Within HSE06, the (010) face of NiCu5Al4 [Cm] (6.1-Å-thick slab) (remark: doubtful) is found to have an electronic DOS in a window of about ±0.2 eV centered on the Fermi energy of 0.396 states/eV per atom. Cr2Au5Si [Pbam] was studied in MS0 (remark: not the ground state; doubtful: it includes the strain energy of another functional's geometry), where its heat of formation equals 0.02 eV/atom. Sr2MnCu3Ge4 [P-4m2] was studied in r2SCAN, where its Mn 3d electron count per atom (filled states) equals 5.6, its DOS-weighted average of E − EF over occupied Mn 3d states equals -2.99 eV, its Cu 3d electron count per atom (filled states) equals 9.7, its DOS-weighted average of E − EF over occupied Cu 3d states equals -3.24 eV, its Ge 4s electron count per atom (filled states) equals 1.6 and its DOS-weighted average of E − EF over occupied Ge 4s states equals -8.42 eV. Within r2SCAN, ScCuAuZn [F-43m] is found to have a λ_dip (reflectance) of 410 nm and a reflectivity at the dip wavelength of 32 %. tetragonal CdSnP2(100)/cubic Ba2MgWO6(100) was studied in r²SCAN+rVV10 with HSE06 band edges, where its valence band discontinuity ΔEv (positive if higher in CdSnP2) equals 2.25 eV and its conduction band discontinuity ΔEc (positive if higher in CdSnP2) equals -0.84 eV. Within r2SCAN, Li2CeTmSe4 [P2/m] is found to have a nearest-neighbour Li–Se distance of 2.82 Å, a nearest-neighbour Tm–Se distance of 2.83 Å and a nearest-neighbour Ce–Se distance of 2.94 Å. Ag2ZnMnO4 [P2/m] was studied in r²SCAN+U, where its elastic stiffness C46 equals 0.1 GPa. Ra3Zr2S7 [I4/mmm] was studied in r²SCAN+rVV10 shifted to the HSE06 gap, where its calculated absorption onset energy minus bandgap equals 0.28 eV, its direct absorption onset at α = 10 μm⁻¹ equals 2.52 eV, its direct optical absorption coefficient α at λ = 589 nm equals 1.4 per μm and its ideal PCE at 0.5 μm absorber thickness (direct transitions only) equals 20.4 %. LiTlPuCl6 [P-31c] was studied in r²SCAN+U, where its magnetization equals 0.17 T. Within r²SCAN+rVV10, ZrTa2MoS8 [Pmm2] is found to have a lattice constant a of 3.340 Å, a lattice parameter b of 12.34 Å and a length of lattice vector c of 5.826 Å. Ba2AuTeSe5 [Cmc21] was studied in r²SCAN+rVV10, where its electric field gradient Vzz at Te equals -12.7 ×10²¹ V/m² and its ηQ(Te) equals 0.64. Within r2SCAN, K3NaPu2O6 [C2/m] is found to have a heat of formation of -2.58 eV/atom. Ag8Zn2Ga [C2/m] was studied in r2SCAN, where its heat of formation equals -0.01 eV/atom. NiCu3 [Pm-3m] was studied in r2SCAN, where its electron-phonon interaction constant λel-ph equals 0.10, its relative contribution of the three lowest phonon branches to λ equals 36 %, its superconducting Tc equals 0.00 K, its Tc^aniso equals 0.00 K, its electronic specific heat coefficient γ including electron-phonon enhancement equals 4.8 mJ/(K² mol of formula units) and its D(EF) including both spins equals 0.46 per eV per atom. defect chalcopyrite ZnGa2Te4 [I-4] was studied in PET-OMat-S (machine-learned potential), where its mean κ_lat (T = 300 K) equals 4.077 W/m-K, its lattice thermal conductivity κ⊥ (normal to c) at 300 K equals 3.904 W/m-K, its c-axis lattice thermal conductivity at 300 K equals 4.425 W/m-K and its κl,avg (300 K, no isotope scattering) equals 4.166 W/m-K. Mn5Al3 [Im-3m] was studied in MACE-MPA-0 (machine-learned potential), where its lowest ω_opt(Γ) (< 0 if imaginary) equals 86.93 cm-1. YBi15Ti12O48 [P1] was studied in r²SCAN shifted to the HSE06 gap + spin-orbit coupling, where its direct absorption onset at α = 1 μm⁻¹ equals 4.02 eV, its calculated absorption onset energy minus bandgap equals 0.39 eV, its direct absorption onset at α = 10 μm⁻¹ equals 4.33 eV, its direct optical absorption coefficient α at λ = 589 nm equals 0.00 per μm and its ideal PCE at 0.5 μm absorber thickness (direct transitions only) equals 0.1 %. When BiSCl (Pnma) is measured, the band gap is 1.9 eV (powder). demicheleite-(Cl) (BiSCl) [Pnma] was studied in AM05 (remark: it relaxed far from the starting structure), where its calculated electronic band gap equals 1.80 eV. Mn3PtS8 [R-3m] was studied in r²SCAN+rVV10, where its nearest-neighbour Mn–S distance equals 2.34 Å and its nearest-neighbour Pt–S distance equals 2.38 Å. Ta2Fe5SiB2 [P4/mbm] was studied in r2SCAN, where its electric field gradient Vzz at Ta equals 18.4 ×10²¹ V/m², its ηQ(Ta) equals 0.02, its magnitude of the Ta quadrupole coupling constant equals 1412 MHz, its max. NQR freq. (Ta) equals 302 MHz, its electric field gradient Vzz at Si equals 1.82 ×10²¹ V/m² and its ηQ(Si) equals 0.00. Within r2SCAN, FeRuSi [P-62m] is found to have a calculated density of 7.97 g cm⁻³, an energy above the lowest-energy combination of other phases of 109 meV atom⁻¹, an E_coh of 5.55 eV/atom and an electronic density of states at the Fermi level N(EF) of 0.37 per eV per atom. Within HSE12s, MnFeSn2 [Fm-3m] is found to have a calculated electronic band gap of 0.00 eV. Within HSE06 + spin-orbit coupling, GaAs/In0.25Al0.125Ga0.625As0.875P0.125 on GaAs(001) is found to have a conduction band discontinuity ΔEc (positive if higher in In0.25Al0.125Ga0.625As0.875P0.125) of -0.0281 eV, a valence band discontinuity ΔEv (positive if higher in GaAs) of 0.0239 eV, a calculated band gap Eg of GaAs of 1.30 eV and a calculated band gap Eg of In0.25Al0.125Ga0.625As0.875P0.125 of 1.30 eV. Within r²SCAN+U+rVV10 shifted to the HSE06 gap, Mo3SeBr7 [P3m1] is found to have an index of refraction at 589 nm for light polarized perpendicular to the c-axis of 2.45 and an index of refraction along c at a wavelength of 589 nm of 2.31. Pt3In8Ga [Pm-3m] was studied in r2SCAN, where its ratio of absorption cross-section to particle volume for a small sphere suspended in water at wavelengths of 400 to 700 nm equals 14 μm²/μm³ and its ratio of absorption cross-section to particle volume for a small sphere suspended in water at wavelengths of 700 to 1350 nm equals 4.5 μm²/μm³. Within r²SCAN with HSE06 band edges, a vacancy on the aluminum sublattice (VAl) in GaAlP2 [P-4m2] (remark: further charges may be stable) is found to have a ZPL for capture of a valence-band hole (initial charge state 0) of 1.50 eV, a reorganization energy for hole capture by the q = 0 defect of 0.31 eV, a mean energy of the phonons coupled to hole capture by a centre of charge 0 of 30 meV, a S (Huang–Rhys, lower bound) for h⁺ capture at q = 0 of 10.5, a classical hole capture barrier from the configuration coordinate diagram (initial charge 0) of 1.12 eV and a luminescence band maximum for radiative capture of a hole by the defect with charge 0 of 1.19 eV. Within r²SCAN+rVV10, BaMnS2 [Cmcm] (for T = 300 K) is found to have a median mean free path Λ of thermal energy carriers of 8.2 nm, a median phonon group velocity (heat-carrying modes) of 2.1 km/s and a median τ of heat-carrying phonons of 4.1 ps. AgCd2IO6 [R3] was studied in r2SCAN, where its ΔE_hull equals 5 meV atom⁻¹, its E_coh equals 3.06 eV/atom, its calculated density equals 6.85 g cm⁻³ and its spin-orbit-corrected formation energy per atom equals -0.720 eV/atom. The (110) face of Sc3SnB [Pm-3m] (top layer half a layer of Sc, then ScSnB) was studied in r2SCAN, where its average surface stress (fxx + fyy)/2 (positive in tension) equals 0.8 N/m. Within r2SCAN, the (331) face of Hf2TcZn [Fm-3m] is found to have a work function φ of 3.99 eV. Within r²SCAN shifted to the HSE06 gap, Sr3Si4 [P42/mnm] is found to have an index of refraction at 589 nm for light polarized perpendicular to the c-axis of 3.73 and an index of refraction along c at a wavelength of 589 nm of 3.69. Within r2SCAN, Pt2Ag4Au3 [P-1] is found to have a mean ε2 over 800–2500 nm (interband only, no Drude term) of 25.